Computed values

Na2O in Fm-3m by DFT-PBEsol → average volume per atom 14.2 Å^3/atom; vs measured: volume 14.25 Å³/atom (diffraction)
Li7AsF4 in I4/mmm by hybrid DFT (HSE06) → computed direct gap Eg^dir 2.81 eV, mass per unit volume 2.59 g/cm3